According to r²SCAN+U, γ-Fe2SiO4 (remark: the magnetic order is undecided) has a magnetization of 0.66 T. At the PBEsol+DMFT at 600 K with a fixed double counting level, intermetallic VCo5PdPt in #38 (double counting: fixed, kelvin: 600) shows a percentage of magnetic-ion-derived states at the poorer edge of the DMFT gap E_g, reported as 0 if E_g is zero or set by a wide band of 0.0 %. At the DFT-PBEsol level, Ac2Hg2TlGa5 in P-4m2 shows a volume per atom of 23 Å^3/atom. At the DFT-r2SCAN level, LuOHF2 in #62 shows a crystallographic density D_x of 7.41 g/cc, a formation energy with respect to competing phases of 84 meV/atom and a cohesion energy of 5.49 eV atom⁻¹. According to optB86b-vdW, MoOBr2 in C2/m has a ΔE_f of -1.2 eV atom⁻¹. According to r²SCAN+D3(BJ), lithium gallium carbide (LiGaC) in #216 has a volume per atom of 10 Å^3/atom. At the DFT-r2SCAN level, NiAs-type BiNi in #194 shows a crystallographic density D_x of 11.56 g/cc, a formation energy with respect to competing phases of 24 meV/atom, a cohesion energy of 3.44 eV atom⁻¹ and an electronic DOS g(E_F) of 0.63 per eV per atom. According to r²SCAN+rVV10, bismuth indium selenide (BiInSe3) in #36 has a volume per atom of 30 Å^3/atom. At the DFT-PBEsol level, Ag in #225 shows a volume per atom of 17 Å^3/atom. When it is measured, the volume is 17.06 Å³/atom (diffraction). According to DFT-PBE, LaIrGe3 in I4mm has a volume per atom of 20 Å^3/atom. According to PET-OMAD-S (machine-learned potential), MgB2SnO6 in R-3 has a volume per atom of 10 Å^3/atom. When it is measured, the volume is 9.55 Å³/atom (diffraction). At the PBEsol, at 300 K with vibrations level, PdPtBe in P4/mmm shows a vibrationally corrected PBEsol equilibrium volume at 300 K of 12.45 Å^3/atom. At the DFT-r2SCAN level, Hf3ZrN4 in P-6m2 shows a ΔE_f of -1.9 eV atom⁻¹. At the DFT-r2SCAN level, calcium ferrite-type AlNaSiO4 shows a crystallographic density D_x of 3.85 g/cc, a formation energy with respect to competing phases of 163 meV/atom and a cohesion energy of 5.77 eV atom⁻¹. Experimentally, AlNaSiO4 (nepheline (hexagonal), P63) has a density of 2.61 g/cm³. At the DFT-r2SCAN level, α-FeNaO2 in #166 (remark: not the ground state) shows a highest spin magnetic moment among all atomic sites of 3.972 μB. When FeNaO2 (β, Pna21) is measured, the ordered moment is 4.2 μB (for Fe, 290 K). At the DFT-PBEsol level, rock salt PbSe in #225 (+1.5% [001] uniaxial strain) shows a lowest zone-center optical phonon frequency (negative if imaginary) of 28.61 cm-1, an average κ_L at 300 K of 1.477 W/(m·K), a κ_L perpendicular to c at 300 K of 1.486 W/(m·K), a lattice thermal conductivity in the c direction at 300 K of 1.459 W/(m·K) and an orientation-averaged phonon thermal conductivity at 300 K for isotopically pure material of 1.483 W/(m·K). As measured, unstrained PbSe (Fm-3m) has a thermal conductivity of 0.017 W/(cm K) (298 K, lattice part) and a thermal conductivity of 2 W/(m K) (300 K). As measured, unstrained PbSe (cubic, Fm-3m) has a thermal conductivity of 1.7 W/(m K) (single crystal, 300 K). At the PBEsol+DMFT at 600 K, paramagnetic level, strontium calcium manganese oxide (SrCaMn2O6) in #149 (double counting: following, kelvin: 600) shows a PM-state E_gap (DMFT) of 2.0 eV, a maximum persistent local magnetic moment along one axis in the paramagnetic state (DMFT) of 2.9 μB and a largest equal-time local moment ⟨m_z²⟩^(1/2) from dynamical mean-field theory (DMFT) of 3.13 μB. At the GW (G0W0@PBE) level, marcasite-type FeSe2 shows a theoretical smallest direct gap of 0.942 eV. According to DFT-PBEsol, rock salt ScAs has an electrical resistivity at 300 K of 14 μΩ-cm. Experimentally, it has a resistivity of 219 μΩ cm (powder, 300 K, four-lead). At the PBE0 level, lead cadmium fluoride (Pb2CdF6) in #189 shows a theoretical minimum direct band gap of 4.97 eV, a crystallographic density D_x of 8.30 g/cc and a formation energy with respect to competing phases of 56 meV/atom. At the DFT-HSE06 level, LuLi2SbS4 in #5 shows a theoretical minimum direct band gap of 1.24 eV, a crystallographic density D_x of 4.50 g/cc and a formation energy with respect to competing phases of 22 meV/atom. According to DFT-PBEsol, cubic TaKO3 has a mean high-frequency relative permittivity of 5.552, an isotropically averaged refractive index n(λ → ∞) of 2.356 and an optical anisotropy Δn (n_e − n_o) of 0.000. In the lab, it shows an electronic permittivity of 4.592 and a refractive index of 2.152 (single crystal, refractive index at 1539 nm). According to DFT-r2SCAN, intermetallic Mo2Cu3Ga8 in #220 has a volume per atom of 16 Å^3/atom. According to HSEsol, barium silver telluride (BaAg4Te3) in #123 has a theoretical band-gap energy of 0.8 eV. According to DFT-PBEsol, Sb2SiO5 in #14 has a static ε_r of 16. According to DFT-HSE06, KNO in C2/m has a theoretical minimum direct band gap of 4.07 eV. At the DFT-PBEsol level, strontium zinc nitride (Sr2ZnN2) in #139 (+1.5% (001) biaxial strain) shows a volume per atom of 19 Å^3/atom. In experiments on unstrained Sr2ZnN2 (I4/mmm), the volume is 19.24 Å³/atom (diffraction). According to rigid-ion Morse (force field), rock salt SrO in #225 (-1% (111) biaxial strain) has a ΔE vs. the undeformed cell of 1.237 meV/atom and a mean in-plane stress (negative in compression) of -1.177 GPa. At the r²SCAN+rVV10 level, Au4I5Br in #1 shows a crystallographic density D_x of 7.39 g/cc and a cohesion energy of 2.38 eV atom⁻¹. At the DFT-r2SCAN level, MnFe2S4 in Fd-3m shows a largest atomic magnetic moment of 3.74 μB, a magnetization of 0.45 T, an absolute spin polarisation at the Fermi level of 40 % and an energetic preference for ferromagnetism over the lowest-lying alternative ordering of -222 meV per magnetic atom. At the MACE-MPA-0 (machine-learned potential) level, HfZrCSi in P4/mmm shows a modulus of rigidity (Hill average) of 96.16 GPa, an E_Hill of 238.5 GPa, an elastic constant C11 of 275.6 GPa, an elastic constant C12 of 154.1 GPa, an elastic constant C13 of 44.77 GPa and an elastic constant C33 of 340.1 GPa. According to rev-vdW-DF2, Sn4Ti3Ge2F24 in #14 has a crystallographic density D_x of 4.13 g/cc and a formation energy with respect to competing phases of -1 meV/atom.